{"compound": "TaVPd6", "space_group": "P4/mmm", "method": "r2SCAN", "volume [Å³ per atom]": 15.1}
{"compound": "NiAs-type MgTe", "space_group": "P6_3/mmc", "system": "-1% [11-20] uniaxial strain", "experimental value": "unstrained MgTe (P63mc): volume 33.00 Å³/atom (diffraction)", "method": "HSE06", "volume [Å³ per atom]": 25.9}
{"compound": "La2NiPuO8", "space_group": "P-1", "method": "r2SCAN+U", "volume [Å³ per atom]": 14.2}
{"compound": "Ba2FeTaO6", "space_group": "Fm-3m", "method": "HSE06", "remark": "not the ground state", "volume [Å³ per atom]": 13.3}
{"compound": "Na3TlPu2Se6", "space_group": "C2/m", "method": "r2SCAN+rVV10", "volume [Å³ per atom]": 26.7}
{"compound": "Fr6At2Br3", "space_group": "C2/m", "method": "r2SCAN+rVV10", "volume [Å³ per atom]": 60.5}
{"compound": "CsBaPuCl6", "space_group": "P-31c", "method": "r2SCAN+rVV10", "volume [Å³ per atom]": 38.3}
{"compound": "NaOsO3", "space_group": "Pnma", "method": "r2SCAN", "volume [Å³ per atom]": 10.8}